We ran GGA-PBEsol on TiSiC2 (space group R3m) and found that its atomic volume is 12 Å^3/atom. We ran r2SCAN+U on RbFeMo2O8 (space group P-3m1) and found that its atomic volume is 18 Å^3/atom. When tetragonal AuAl4Si (space group P4/mmm) is calculated with r2SCAN+rVV10, the atomic volume is 18 Å^3/atom. We ran r2SCAN+rVV10 on orthorhombic NH4NaSO4·2H2O (space group P212121) and found that its atomic volume is 9 Å^3/atom. We ran r²SCAN on hexagonal SiP2O7 (space group P63/m) and found that its atomic volume is 12 Å^3/atom. When SiP2O7 (P21/c) is measured, the volume is 11.01 Å³/atom (diffraction). When tetragonal Bi4O4TeCl2 (space group I4/mmm) is calculated with r²SCAN, the atomic volume is 20 Å^3/atom. We ran r²SCAN on monoclinic BaNd2MnSeS4 (space group C2/m) and found that its atomic volume is 25 Å^3/atom. When monoclinic Hg3In3As2PSe3 (space group Cm) is calculated with r²SCAN, the atomic volume is 28 Å^3/atom. We ran GGA-PBEsol on trigonal Ga2Al2NP3 (space group P3m1) and found that its atomic volume is 18 Å^3/atom. When monoclinic La8MgAg2 (space group C2/m) is calculated with r²SCAN, the atomic volume is 33 Å^3/atom. We ran HSE on wurtzite CdSe and found that its atomic volume is 29 Å^3/atom. Measurements on it find a volume of 28.05 Å³/atom (diffraction). We ran r²SCAN on orthorhombic Mg5Zn (space group Pmma) and found that its atomic volume is 21 Å^3/atom. We ran r²SCAN on Ca2NiZn3Ge4 (space group P-4m2) and found that its atomic volume is 18 Å^3/atom. We ran r²SCAN on hexagonal La6RhGe2 (space group P-62m) and found that its atomic volume is 29 Å^3/atom. We ran MACE-MPA-0 (machine-learned potential) on Al2BPAs2 (space group P3m1) and found that its atomic volume is 19 Å^3/atom. We ran MACE-MPA-0 (machine-learned potential) on MgY3N (space group Pm-3m) and found that its atomic volume is 23 Å^3/atom. We ran r²SCAN on orthorhombic MnPt2Zn (space group Pmmm) and found that its atomic volume is 14 Å^3/atom. When tetragonal BaAgSeF (space group P4/nmm) is calculated with r²SCAN, the atomic volume is 22 Å^3/atom. We ran BEEF-vdW on orthorhombic Sn3V3C4Ge2 (space group Pmm2) and found that its atomic volume is 18 Å^3/atom. When Y2Rh2Sn3 (space group C2/m) is calculated with r²SCAN, the atomic volume is 22 Å^3/atom. When HfAlSi (space group P3212) is calculated with r²SCAN, the atomic volume is 17 Å^3/atom. We ran r²SCAN on tetragonal Sc2ZrZn (space group P4/mmm) and found that its atomic volume is 21 Å^3/atom. When triclinic NbBr3 (space group P-1) is calculated with r2SCAN+rVV10, the atomic volume is 27 Å^3/atom. We ran PET-OMAD-S (machine-learned potential) on orthorhombic Ca2AgAu (space group Amm2) and found that its atomic volume is 25 Å^3/atom. When monoclinic LaYTa2O8 (space group P2) (1/1 superlattice) is calculated with r²SCAN, the atomic volume is 13 Å^3/atom. We ran r²SCAN on Zn2PN3 (space group Cmc21) (-1% uniaxial strain along [100]) and found that its atomic volume is 10 Å^3/atom. We ran r2SCAN+rVV10 on rhombohedral KHf4S8 (space group R-3m) and found that its atomic volume is 27 Å^3/atom. We ran r2SCAN+rVV10 on hexagonal ordered Ta0.5Nb0.5Se2 (space group P-6m2) and found that its atomic volume is 23 Å^3/atom. When rhombohedral Cd2Zn5S5Te2 (space group R3m) is calculated with GGA-PBEsol, the atomic volume is 23 Å^3/atom. We ran GGA-PBEsol on CuSbF6 (space group Fm-3m) and found that its atomic volume is 16 Å^3/atom. When tetragonal EuNi2SiP (space group I4mm) is calculated with r²SCAN, the atomic volume is 15 Å^3/atom. We ran r²SCAN on hexagonal CaRh2Zn3 (space group P6/mmm) and found that its atomic volume is 17 Å^3/atom.